{"formula": "ordered PbS0.5Se0.5", "case": "two-dimensional structure", "xc": "DFT-PBEsol", "calculated bandgap [eV]": 1.22}
{"formula": "Ti2Mo3", "sg": "R-3m, #166", "xc": "optB88-vdW", "DOS near EF (about ±0.2 eV) [states/eV per atom]": 0.953}
{"formula": "Li2MgSn", "sg": "F-43m, #216", "xc": "DFT-HSE06", "calculated smallest valence-to-conduction band separation at the same k-point [eV]": 2.12}
{"formula": "pyrite FeS2", "case": "no spin", "xc": "DFT-r2SCAN", "volume [Å^3/atom]": 13.1, "lab value": "FeS2 (Pa-3): volume 13.25 Å³/atom (295 K, diffraction)"}
{"formula": "CsAcO2", "sg": "P6_3/mmc, #194", "xc": "DFT-r2SCAN", "volume [Å^3/atom]": 22.8}
{"formula": "zinc-blende GaN", "sg": "F-43m, #216", "xc": "DFT-PBEsol", "Hill-averaged shear modulus GH [GPa]": 106.4, "Young's modulus E in the Hill approximation [GPa]": 268.6, "C11 [GPa]": 270.4, "C12 [GPa]": 147.2, "C44 [GPa]": 153.3, "largest normal-mode wavenumber at the simulation cell's Brillouin-zone center [cm^-1]": 668.0, "lab value": "C11 285 GPa (4.7 K, picosecond acoustics); GaN (F-43m): Young's modulus 293 GPa (film, Berkovich nanoindentation), C12 149 GPa (film, 515 nm, 295 K, surface Brillouin scattering), C44 157.7 GPa (film, 515 nm, 295 K, surface Brillouin scattering); GaN (hexagonal, P63mc): shear modulus 121 GPa (Voigt average of measured single-crystal stiffnesses)"}
{"formula": "Pb2NH", "sg": "R-3m", "xc": "PET-OMAD-S (machine-learned potential)", "remark": "without LO-TO splitting", "highest phonon wavenumber at q = 0 (without LO–TO splitting) [cm^-1]": 358}
{"formula": "Y2TeO6", "sg": "P321, #150", "xc": "DFT-HSE06", "calculated smallest valence-to-conduction band separation at the same k-point [eV]": 5.43, "calculated fundamental gap including spin–orbit effects [eV]": 5.30, "theoretical density [g/cm^3]": 5.44, "decomposition energy (negative if stable) [meV per atom]": -122}
{"formula": "LuMgPd2", "sg": "Fm-3m, #225", "xc": "DFT-r2SCAN", "formation enthalpy [eV/atom]": -0.83}
{"formula": "Mg5Hg3Sb", "sg": "P6_3/mcm, #193", "case": "wavelength: 300, thickness: 10", "xc": "DFT-PBEsol", "minimum plasma frequency over polarization directions [eV]": 4.37, "Ep,mid/Ep,max of the three principal plasma energies": 0.75, "300 nm reflectivity [%]": 78, "plasmonic quality factor −ε1/ε2 at 300 nm": 2.44, "lightness L*": 92, "a* (CIE 1976 L*a*b*)": -1}
{"formula": "LiNdO2", "sg": "P3m1, #156", "xc": "DFT-r2SCAN", "theoretical density [g/cm^3]": 5.13}
{"formula": "wurtzite ZnO", "case": "+1.6% biaxial strain in the (0001) plane", "xc": "DFT-PBEsol", "a [Å]": 3.289, "lattice parameter c [Å]": 5.140, "theoretical density [g/cm^3]": 5.612, "average nearest-neighbor distance ⟨dNN⟩ [Å]": 1.985, "min. O–1NN distance [Å]": 1.985, "maximum first-shell bond length around oxygen [Å]": 1.991, "lab value": "unstrained ZnO (wurtzite, P63mc): a = 3.24, c = 5.2 Å; unstrained ZnO (zincite, P63mc): density 5.66 g/cm³ (293 K)"}
{"formula": "Na4AgAlSn2", "sg": "C2/m", "case": "+2% uniaxial strain along [001], other dimensions held", "xc": "PET-OMAD-S (machine-learned potential)", "energy relative to the unstrained structure [meV per atom]": 1.426, "tension-positive uniaxial stress [GPa]": 0.836}
{"formula": "In2AlPAs2", "sg": "I-4m2, #119", "xc": "PET-OMAD-S (machine-learned potential)", "remark": "without LO-TO splitting", "highest phonon wavenumber at q = 0 (without LO–TO splitting) [cm^-1]": 348}
{"formula": "GaBP2", "sg": "P-4m2, #115", "case": "-1.5% biaxial strain in the (001) plane, other dimensions held", "xc": "PET-MAD-S 1.6 (machine-learned potential)", "energy relative to the unstrained structure [meV per atom]": 6.111, "average in-plane normal stress (+ tensile, − compressive) [GPa]": -4.334}
{"formula": "hexagonal InGaO3", "case": "at 3 GPa", "xc": "DFT (LDA)", "volume [Å^3/atom]": 11.3, "lab value": "InGaO3 (P63/mmc) at ambient pressure: volume 11.42 Å³/atom (diffraction)"}